Simulation summary

wurtzite carborundum (-0.8% biaxial strain in the (11-20) plane) was studied in MACE-MPA-0 (machine-learned potential), where its cell volume per atom equals 10.5 Å3/atom. As measured, unstrained SiC (P63mc) has a volume of 10.34 Å³/atom (diffraction).

Within r2SCAN meta-GGA, TaV [Pm-3m] is found to have an electrical resistivity at 300 K of 21.2 uOhm cm.

Cs2FeAuF6 [Fm-3m] was studied in r²SCAN with spin-orbit coupling, self-consistent, where its self-consistent r2SCAN magnetocrystalline anisotropy constant K equals -0.18 MJ/m³ and its MAE per magnetic atom (r2SCAN, self-consistent) equals -0.202 meV.

bismuth(III) bromide (BiBr3) [R-3] was studied in r²SCAN+D4, where its average electron effective mass equals 0.81 m_e.

Within GGA-PBEsol, Al [Fm-3m] (at 20 GPa) is found to have a length of lattice vector a of 3.798 angstrom, a crystallographic density D_x of 3.272 g/cm³, a mean nearest-neighbour distance of 2.685 angstrom, a shortest Al–neighbor distance in the first coordination shell of 2.685 angstrom, a maximum first-shell bond length around aluminum of 2.685 angstrom and a ΔV/V of -15.33 %. When Al (Fm-3m) at ambient pressure is measured, a = 4.049 Å (298 K) and the density is 2.7 g/cm³ (cast).

HfGeS [P4/nmm] was studied in r2SCAN meta-GGA, where its minimum over directions of the r2SCAN phonon-limited resistivity ρ at 300 K equals 14.84 uOhm cm.

Within EAM (force field), L11 PtCu [R-3m] (+1.5% uniaxial strain along [0001]) is found to have an E_strain of 1.812 meV/atom and a uniaxial stress (+ tensile, − compressive) of 3.033 GPa.

Within HSE06+D3, NaH2SI [Pmma] is found to have a magnetic moment of 0.00 Bohr magnetons per atom.

Within HSE06 hybrid DFT, Li2Pb2S3 [C2/c] is found to have a calculated band gap of 1.51 eV.

Within PW91, Ti4CN3 [P4/mmm] is found to have a cell volume per atom of 9.8 Å3/atom.

Within GGA-PBEsol, Y2Ir3Si5 [Ibam] is found to have a crystallographic density D_x of 9.13 g/cm³ and a DOS(E_F) of 0.37 per eV per atom.

Within r2SCAN meta-GGA, ZrTiBi [I4/mmm] is found to have a cell volume per atom of 22.0 Å3/atom.

RhVO4 [Cc] (no spin) was studied in r²SCAN+rVV10, where its crystallographic density D_x equals 5.91 g/cm³ and its cohesive energy per atom equals 5.58 eV/atom.

Li2BaPt2 [P-3m1] was studied in GGA-PBE, where its cell volume per atom equals 23.6 Å3/atom.

cubic nickel diselenide was studied in r2SCAN meta-GGA, where its magnetic polarization J equals 0.00 T and its energy advantage of parallel spin alignment over the best alternative arrangement equals -122 meV per magnetic atom.

diamond cubic elemental silicon [Fd-3m] was studied in GGA-PBEsol (remark: doubtful), where its linear CTE α_avg (300 K) equals 2.421 ppm/°C. In experiments on it, the linear thermal expansion coefficient is 2.6 10⁻⁶/K (substrate).

Within HSE06 hybrid DFT, Li2MnSe2 [Fdd2] is found to have a calculated band gap of 3.61 eV.

Within GGA-PBE, LiOsO4 [I-4] is found to have a crystallographic density D_x of 2.83 g/cm³, an energy above the convex hull of competing phases of 24 meV/atom, a cohesive energy per atom of 5.04 eV/atom and a DOS(E_F) of 0.96 per eV per atom.

Within r²SCAN+D4, SbF4 [Cm] is found to have a cell volume per atom of 15.6 Å3/atom. As measured, SbF4 (P21/c) has a volume of 15.59 Å³/atom (diffraction).

CsK2YF6 [F-43m] was studied in r2SCAN meta-GGA, where its crystallographic density D_x equals 3.36 g/cm³, its energy above the convex hull of competing phases equals 53 meV/atom and its cohesive energy per atom equals 4.72 eV/atom.

Within HSEsol, In2PAs [P3m1] (+3% biaxial strain in the (0001) plane, other dimensions held) is found to have a calculated band gap of 0.30 eV.

Within DFT-LDA, wurtzite SiGe [P6_3mc] is found to have a cell volume per atom of 20.6 Å3/atom.

K2TiS3 [C2/m] was studied in GGA-PBE, where its crystallographic density D_x equals 2.54 g/cm³, its energy above the convex hull of competing phases equals 118 meV/atom and its cohesive energy per atom equals 3.97 eV/atom.

WVC2 [Pmm2] was studied in PET-MAD-S 1.6 (machine-learned potential) (remark: without LO-TO splitting), where its highest-frequency Γ mode without LO–TO splitting equals 618 1/cm.